DFT results

r²SCAN+rVV10 predicts that ScSb₃Te₆ [R3̄m] has an elastic constant C11 of 75.2 GPa, an elastic constant C12 of 19.4 GPa, an elastic constant C13 of 17.0 GPa, an elastic constant C33 of 33.7 GPa, an elastic constant C44 of 16.9 GPa and an elastic constant C14 of 8.3 GPa.
r2SCAN meta-GGA predicts that ZrNbSi [Pnma] has a color coordinate L* of 77, an a* (CIELAB colour) of 0.00, a b* (CIELAB color) of 4 and a CIELAB chroma C* of 4.
r2SCAN meta-GGA predicts that half-Heusler ScPtBi has a relative energy of the PbFCl-type structure of 242 meV atom⁻¹.
As measured, Rb2CrO4 (Pnma) has a volume of 18.61 Å³/atom (diffraction). r²SCAN+rVV10 predicts that Rb₂CrO₄ [Pnma] has a V/N of 17.9 Å^3/atom.
HSE06 + SOC gives W₃Te₂Se₄ [P6̄m2] an intrinsic thermopower at 600 K of -282 μV/K and an intrinsic thermopower at 900 K of -268 μV/K.
HSE06 hybrid DFT gives Tl₃AgTe₂ [P2₁/c] a calculated band gap E_g of 0.90 eV.
r²SCAN+U gives Na₂Mn₂O₃ [P4₃2₁2] an average Bader charge of Na of 0.86 e, an average Bader charge of Mn of 1.36 e and an average Bader charge of O of -1.47 e.
r2SCAN meta-GGA predicts that Pt₄SeS₃ [P4̄m2] has a bulk modulus K of 137 GPa.
r2SCAN meta-GGA gives Li₂IrIn [F4̄3m] a Drude plasma energy of 6.2 eV, a root-mean-square Fermi velocity of 0.87 ×10⁶ m/s, an electron–phonon coupling-weighted log-average phonon energy ħω_log of 12 meV, a root-mean-square phonon energy ħω_2 weighted by electron–phonon coupling of 22 meV, a λ⟨ω²⟩ of 130 meV² and a phonon energy ħω where cumulative λ(ω) reaches λ/2 of 8.8 meV.
HSE06 hybrid DFT gives IrTe₂Br [R3m] a calculated band gap E_g of 0.90 eV.
DFT (PBEsol) predicts that MnNi5 [Cmmm] has a density of states within about 0.2 eV of the Fermi energy of 1.168 states/eV per atom, an electron spin polarization in an energy window around E_F of -19.17 %, a VRH shear modulus G of 105.8 GPa, a Young's modulus E in the Hill approximation of 271.6 GPa, a maximum site-projected spin moment of 3.046 Bohr magnetons and an isotropic Poisson ratio (VRH) of 0.284.
HSE06 hybrid DFT predicts that SrLaTi₂O₆ [I4̄2m] has a highest Ti on-site moment magnitude within atom-centered spheres of 0.34 Bohr magnetons.
r2SCAN meta-GGA predicts that Y3O4Cl [Cmcm] (at 300 K) has a cubic anharmonic force as a percentage of the harmonic force at classical thermal displacements of 14, a percentage contribution of four-phonon processes to the scattering of heat-carrying phonons of 15 and a percentage contribution of tunneling to thermal conductivity of 8.
r2SCAN meta-GGA predicts that InTiWN2 [Cmcm] (no spin) has a V/N of 13.4 Å^3/atom.
r2SCAN meta-GGA predicts that LaAuZn4 [Cmcm] has a N_5d(E_F) of La in states/(eV·La atom) of 1.32, a N_4f(E_F) of La in states/(eV·La atom) of 0.14, a N_5d(E_F) of Au in states/(eV·Au atom) of 0.058 and a N_3d(E_F) of Zn in states/(eV·Zn atom) of 0.008.
r2SCAN meta-GGA predicts that Li2HgSiO4 [I-42m] has an in-plane (ab) hole effective mass of 1.1 mₑ and a hole effective mass along the c axis of 5.7 mₑ.
r2SCAN meta-GGA gives K₂Mg₂Si₂O₇ [P3̄1m] a vibrational free energy F_vib at T = 50 K of 79 meV atom⁻¹, a vibrational free energy F_vib at T = 100 K of 78 meV atom⁻¹, a vibrational free energy F_vib at T = 200 K of 72 meV atom⁻¹, a vibrational free energy F_vib at T = 298 K of 58 meV atom⁻¹, a vibrational free energy F_vib at T = 600 K of -17 meV atom⁻¹ and a vibrational free energy F_vib at T = 1000 K of -169 meV atom⁻¹.
DFT (PBEsol) predicts that Pd₃Cu₄ [Immm] has a theoretical density of 10.62 g/cc, a mean distance to the closest neighbouring atom of 2.577 Å, a unit cell dimension a of 2.743 Å, a b lattice parameter of 3.459 Å, a unit-cell parameter c of 18.89 Å and a mean Cu-site bond distance (CN = 12) of 2.628 Å.
DD-RSH-CAM with spin-orbit coupling gives CsMgI3 [P63/mmc] a calculated DD-RSH-CAM direct–fundamental gap difference E_g,dir − E_g of 0.03 eV.
r²SCAN+rVV10 predicts that the (11-20) surface of Pt7Ni2 [P-31m] (9.4 Å film) has a work function φ of 5.36 eV.
HSE06 hybrid DFT gives PdIBr₄ [P1̄] a calculated band gap E_g of 1.18 eV.
HSE06 hybrid DFT predicts that SiSn [P6̄m2] ((0001)-plane biaxial strain: +1.6%) has a unit cell dimension a of 4.294 Å, a unit-cell parameter c of 6.946 Å, a theoretical density of 4.395 g/cc, a mean distance to the closest neighbouring atom of 2.500 Å, a shortest Si–X distance (X in the first shell) of 2.374 Å and a first-shell Si bond distance (max.) of 2.626 Å.
r2SCAN meta-GGA gives KNaEuNbO₅ [P4/nmm] a formation energy per atom of -2.77 eV per atom.
r²SCAN+rVV10 predicts that HfTe₄ [P4/mcc] has a calculated band gap E_g of 0.00 eV.
r2SCAN meta-GGA gives Mo₂NiPt [Pmmn] a V/N of 14.1 Å^3/atom.
r2SCAN meta-GGA gives La2Pt3Zn2 [Cmcm] an ε_2^inter(0.5 eV) of 69, an ε_2^inter(0.75 eV) of 44, an ε_2^inter(1 eV) of 38, an ε_2^inter(1.25 eV) of 34, an ε_2^inter(1.5 eV) of 26 and an ε_2^inter(2 eV) of 17.
r2SCAN meta-GGA predicts that VO₂F [P3₁] has a V 3d electron count per atom (filled states) of 2.8, a mean energy of the filled vanadium 3d states measured from the valence band edge of -3.43 eV, an O 2p electron count per atom (filled states) of 4.6, a mean energy of the filled oxygen 2p states measured from the valence band edge of -2.28 eV, a F 2p electron count per atom (filled states) of 5.5 and a mean energy of the filled fluorine 2p states measured from the valence band edge of -3.30 eV.
r2SCAN meta-GGA gives ScZr2Rh [Immm] an average Bader charge of Sc of 1.42 e, an average Bader charge of Zr of 0.45 e and an average Bader charge of Rh of -2.31 e.
HSE06 + SOC gives electron carriers in monoclinic As₂Te₃ a thermopower at 300 K for a doping level of 1e+18 cm⁻³ of -342 μV/K, a thermopower at 300 K for a doping level of 1e+19 cm⁻³ of -171 μV/K, a thermopower at 300 K for a doping level of 1e+20 cm⁻³ of -86 μV/K and a thermopower at 300 K for a doping level of 1e+21 cm⁻³ of -34 μV/K.
r2SCAN meta-GGA gives La2Rh4AgSb3 [P-4m2] an Ag 4d electron count per atom (filled states) of 9.8, a silver 4d band centre (filled states only, Fermi level at zero) of -5.00 eV, a Sb 5s electron count per atom (filled states) of 1.5, an antimony 5s band centre (filled states only, Fermi level at zero) of -10.26 eV, a Sb 5p electron count per atom (filled states) of 3.3 and an antimony 5p band centre (filled states only, Fermi level at zero) of -3.79 eV.
r²SCAN+rVV10 gives NiRhBi6 [C2/m] a Bi 6p electron count per atom (filled states) of 3.2 and a bismuth 6p band centre (filled states only, Fermi level at zero) of -2.98 eV.
r2SCAN meta-GGA gives Cu₂Ge [Pnma] a DOS at the Fermi level of 0.29 per eV per atom.